Calculated properties

tetragonal B14 Ho4 Ni1 (No. 128) by r²SCAN => 5d orbital population per Ho atom (occupied states) 2.0, occupied Ho 5d band centre relative to E_F -3.98 eV, 3d orbital population per Ni atom (occupied states) 8.7, occupied Ni 3d band centre relative to E_F -3.04 eV, 2p orbital population per B atom (occupied states) 2.5, occupied B 2p band centre relative to E_F -4.79 eV
monoclinic Ag3 Ce1 Cl7 (No. 8) by HSE => calculated band gap 1.4 eV
Sr3Fe2TiO9 (P4/mmm) by HSE => calculated band gap 0.0 eV
hexagonal Ga1 Ti2 (No. 194) by MS2 => average volume per atom 16 Å3/atom [measured: volume 16.15 Å³/atom (diffraction)]
monoclinic Cl2 Rh2 S1 Te1 (No. 8) by r2SCAN+rVV10 => E_hull 34 meV atom⁻¹, cohesive energy (E_coh) 4.03 eV atom⁻¹, volumetric mass density 5.63 g/cm3, formation enthalpy with spin-orbit coupling -0.714 eV atom⁻¹
CaGaAlS4 (Cmcm) by HSE => E_form -1.4 eV atom⁻¹
orthorhombic Ba3 S1 Se2 (No. 71) by GGA-PBEsol => B_0 42 GPa
TiAlSi (Cmcm) by r²SCAN => real permittivity ε′ at 633 nm 8.3, imaginary part of the dielectric constant at a wavelength of 633 nm 21
tetragonal Ba1 Cu2 Sb2 (No. 129) by r²SCAN => a-axis plasma energy 5.3 eV, c-axis plasma frequency 2.4 eV
monoclinic Au1 B5 Rh8 (No. 12) by r²SCAN => maximum ρλ over the transport axes 16.0 ×10⁻¹⁶ Ω m²
orthorhombic perovskite ytterbium chromite(010) slab, terminated by O over Cr by r²SCAN => work function Φ 5.2 eV
orthorhombic Al4 Ga1 In2 P7 (No. 44), neutral missing indium atom, 28-atom supercell, referenced to the pure elements by PET-OMat-S (machine-learned potential) => E_f 4.1 eV
Bi₂Te₂S (0001) on top of KPrO₂ (101̄4), lattice match 2 by r2SCAN+rVV10 with HSE06 band edges (remark: 4f levels left out) => valence band offset ΔE_v (positive if lower in the substrate) 0.503 eV, conduction band offset ΔE_c (positive if lower in the substrate) -4.29 eV
MgZnSn2As4 (I-4), Al on Mg's site, in the growth that favours it most by r2SCAN+rVV10 with HSE06 band edges => formation energy with the Fermi level at midgap -0.02 eV
tetragonal Ag1 Au2 Cu1 (No. 139) by r²SCAN => 3d orbital population per Cu atom (occupied states) 9.8, occupied Cu 3d band centre relative to E_F -2.35 eV, 4d orbital population per Ag atom (occupied states) 9.9, occupied Ag 4d band centre relative to E_F -4.82 eV, 5d orbital population per Au atom (occupied states) 9.8, occupied Au 5d band centre relative to E_F -4.63 eV
trigonal Ag1 F6 Ru1 Zn1 (No. 163) by r²SCAN => dE_g/dP -23.3 meV/GPa, calculated bandgap volume deformation potential α_V 1.15 eV, calculated derivative of the smallest direct gap with respect to ln V 1.15 eV, logarithmic derivative of the magnetic moment with respect to volume 0.09, bulk modulus 49.4 GPa
orthorhombic Al1 Cu1 Ru1 (No. 65) by r²SCAN => CIE L* 79, color coordinate a* 1, color parameter b* 3, CIELAB chroma C* 3
hexagonal Ag2 Al3 Fe1 Ga3 (No. 189) by MACE-MPA-0 (machine-learned potential) => average volume per atom 16 Å3/atom
monoclinic Bi3 F1 O4 (No. 13) by r²SCAN => principal component of the electric field gradient at the fluorine site 1.47 ×10²¹ V/m², EFG asymmetry parameter η at the F site 0.08
In2SnSe (I-42d) by r2SCAN+rVV10 => In phonon band center 106 cm-1, Sn phonon band center 122 cm-1, Se phonon band center 129 cm-1
BaRh2O6 (P-31m) by HSE => magnitude of the largest Rh magnetic moment within atomic spheres 0.83 μB
monoclinic Co4 Fe1 Ge1 (No. 12) by r²SCAN => stiffness coefficient c11 289 GPa, stiffness coefficient c12 156 GPa, stiffness coefficient c13 117 GPa, stiffness coefficient c22 253 GPa, stiffness coefficient c23 149 GPa, stiffness coefficient c33 262 GPa
monoclinic Cr1 Ho2 O2 S4 (No. 14) by r2SCAN+rVV10 => E_form -2.3 eV atom⁻¹
monoclinic Au2 La5 Pd5 (No. 12) by r²SCAN => bare intraband plasma frequency ħω_p 2.79 eV, lowest bare plasma energy over all polarisations 2.34 eV, first (lowest) plasmon energy 10.73 eV, plasmonic quality factor −ε_1/ε_2 at 633 nm 0.04, solar absorptance of an opaque sample 46 %, visible light transmittance of a 10 nm film 35 %